rock-salt lead telluride
functional: PBEsol, at 300 K with vibrations, on the crystal relaxed again in that
cell volume per atom: 34.0 Å3/atom
experiment: volume = 33.61 Å³/atom (298 K, diffraction)

Rb3Ce2BiSe6 (C2/m)
functional: r²SCAN+rVV10
cell volume per atom: 32.5 Å3/atom

PtCs₄O₄ (C2/m, #12), biaxial ε∥ = +3%, (001) plane
functional: r2SCAN meta-GGA
cell volume per atom: 25.4 Å3/atom

PdTlRbF₃Br (Pm, #6), biaxial ε∥ = +2%, (001) plane
functional: vdW-DF
cell volume per atom: 25.5 Å3/atom